Computed values

trigonal BaMgPt₂Ga₂ (P3̄m1) by DFT (r2SCAN) -> optical absorption per unit volume of a small spherical particle in water between 400 and 700 nm 26 μm²/μm³, optical absorption per unit volume of a small spherical particle in water between 700 and 1350 nm 4.1 μm²/μm³
tetragonal Li₁₀Zn₄O₉ (P4₂/nmc) by DFT (r2SCAN) -> ab-plane hole mass 3.2 m_0, hole effective mass along the c axis 3.4 m_0
rhombohedral RbZr₂(PO₄)₃ (R3̄c), Zr vacancy defect by r2SCAN with HSE06 band edges -> ZPL energy for electron capture by the -3 charge state 2.74 eV, Franck–Condon shift for electron capture at charge -3 1.46 eV, avg. phonon energy (e⁻ capture at q = -3) 95 meV, classical electron capture barrier for charge state -3 0.28 eV, vertical emission energy for radiative electron capture by the -3 state 1.29 eV, 300 K emission peak width (FWHM) for capture of a CBM electron by the -3 charge state 0.90 eV
monoclinic Y₅TaN₆ (C2/m) by DFT (PBEsol) -> γ (most stable face and termination) 1.19 J m⁻², electron work function for the energetically most favorable surface orientation and termination 1.90 eV
cubic ZrRuNiIn (F4̄3m), (110) face, film thickness 9.0 Å by DFT (PBEsol) -> electron work function 4.1 eV
ZnIn2Se3S (P1) by r2SCAN and r2SCAN+rVV10 (remark: signs depend on the cell's orientation) -> ionic Pockels coefficient r63 -0.91 pm/V, ionic Pockels coefficient r52 -0.39 pm/V, ionic Pockels coefficient r41 -0.36 pm/V, ionic Pockels coefficient r53 0.23 pm/V, ionic Pockels coefficient r31 0.06 pm/V, ionic Pockels coefficient r13 0.21 pm/V
orthorhombic Cu₂SiTe₂Se (Cmc2₁), N interstitial by the study of a defect (r2SCAN, against HSE06's band edges) -> defect formation energy for a midgap Fermi level, minimized over the allowed atomic chemical potentials 2.67 eV, midgap interstitial formation energy E_form relative to the elemental phase 0.65 eV
tetragonal PtSe (P4₂/mmc), p-type carriers by r2SCAN+SOC (remark: The undoped crystal's own electrons and holes change the coefficient by 10 μV/K or more up to 10¹⁸ per cm³ at 300 K, up to 10¹⁹ at 600 K and up to 10²⁰ at 900 K, and the second set's often at heavier doping and lower temperature too. Those values hang on the gap, and on giving electrons and holes the same relaxation time. r2SCAN usually makes a gap too narrow. HSE06 gives these bands a gap of 1.07 eV) -> maximum power factor divided by relaxation time at 300 K 34 ×10¹⁰ W/(m K² s), maximum power factor divided by relaxation time at 600 K 78 ×10¹⁰ W/(m K² s), maximum power factor divided by relaxation time at 900 K 110 ×10¹⁰ W/(m K² s)
popovite (Cu₅O₂(AsO₄)₂) by DFT (r2SCAN) -> C24 -20.1 GPa, C25 -18.4 GPa, C26 -7.6 GPa, C34 -10.9 GPa, C35 -47.2 GPa, C36 -4.0 GPa
amorphous 63ZrO₂·37ZnO by r2SCAN+rVV10 (remark: a learned potential made the glass) -> mean Born effective charge of oxygen -2.48 e, mean Born effective charge of zinc 2.23 e, mean Born effective charge of zirconium 5.11 e
monoclinic HfSnS₄ (P2/m) by PET-OMat-S+D3(BJ) (machine-learned potential) -> mean κ_lat (T = 300 K) 4.619 W/m·K, mean κ_lat of the monoisotopic crystal at T = 300 K 4.669 W/m·K
rhombohedral RbSrCaO₆I (R3), under 10 GPa pressure by hybrid DFT (HSE06) -> calculated electronic band gap 5.3 eV
tetragonal V₂NiRu (P4/mmm) by DFT (r2SCAN) -> modulus of rigidity (G) 80.4 GPa, Young's modulus E 215 GPa, ν 0.34, theoretical density 8.63 g/cm³, bulk modulus under hydrostatic loading 215 GPa, universal anisotropy index A^U 1.6
corundum-type Mg₄Ta₂O₉ by optB88-vdW -> atomic volume 11 A^3/atom [experiment: volume 10.82 Å³/atom (diffraction)]
cubic FeCoAlSi (F4̄3m), (110) face by PET-MAD, on structures that it relaxed and DFT didn't (remark: on (110), O next to Al and Fe, H to Fe) -> MLIP activation barrier E_a for dissociation of adsorbed H₂O at MLIP-optimized geometries 0.51 eV, energy of the H₂O dissociation transition state, optimised and evaluated with a machine-learned interatomic potential -0.02 eV
triclinic C₁₇H₂₂B₁₀ (P1̄) by DFT (LDA) -> calculated electronic band gap 1.9 eV
C2H12N2O7P2 (P-1) by hybrid DFT (HSE06) -> calculated minimum direct band gap 7.61 eV, calculated band gap with SOC 7.54 eV
monoclinic Cd₂(AsO₄)F (C2/c) by DFT (r2SCAN) -> K/G 3.00, longitudinal sound velocity 4.92 km s⁻¹, v_t 2.36 km s⁻¹, average elastic wave velocity v_m 2.66 km s⁻¹, Debye temperature 326 K, minimum lattice thermal conductivity 0.91 W/m·K
Au(110) (Fm3̄m) on top of Bi₂In₄S₉(101) (P2₁/m), lattice match 3 by r2SCAN+rVV10 (remark: this method failed a lab check: work of separation) -> work of separation 0.799 J m⁻²
rhombohedral SrCeP₂ (R3̄m) by r2SCAN+rVV10 -> atomic volume 26 A^3/atom
osarsite (OsAsS) (P21/c) by DFT (r2SCAN) -> calculated minimum direct band gap 1.54 eV, calculated band gap with SOC 1.16 eV [experiment: band gap 1.3 eV (powder, 300 K, optical)]
CsCaNpCl6 (P-31c) by r2SCAN+U -> opposite-spin valence band edge below the VBM 2.32 eV, fully spin-polarised energy range at the bottom of the conduction band 0.84 eV
Y2C (Cmcm) by AM05 (remark: doubtful: it includes the strain energy of another functional's geometry) -> energy per atom referenced to the R3̄m structure 89.52 meV/atom
tetragonal SrZrPd₂ (P4/mmm) by hybrid DFT (HSE06) (remark: doubtful) -> mean Fermi velocity ⟨v_F⟩ 4.629 10⁵ m/s